Simulation summary

formula  space group  functional  remark  result  observed
B20 FeGe  P213  PBE0  -  site-resolved spin magnetic moment of Fe 2.87 μ_B  ordered moment 1 μB (cubic B20, for Fe, quoted from earlier work)
chalcopyrite CuFeS2  -  DFT-r2SCAN  -  site-resolved spin magnetic moment of Fe 3.36 μ_B  ordered moment 3.8 μB (chalcopyrite, for Fe)
orthoferrite SmFeO3  Pnma, no. 62  HSE06+D3  4f moments left out  site-resolved spin magnetic moment of Fe 3.96 μ_B  ordered moment 3.692 μB (single crystal, for Fe, single-crystal neutron diffraction at 300 K)
tetragonal FeTe  -  LAK  -  site-resolved spin magnetic moment of Fe 3.26 μ_B  ordered moment 2.3 μB (for Fe, approximate)
FeV2O4  Fd-3m, no. 227  DFT-PBEsol  -  site-resolved spin magnetic moment of Fe 2.99 μ_B; site-resolved spin magnetic moment of V 1.40 μ_B  ordered moment 0.85 μB (spinel, for V)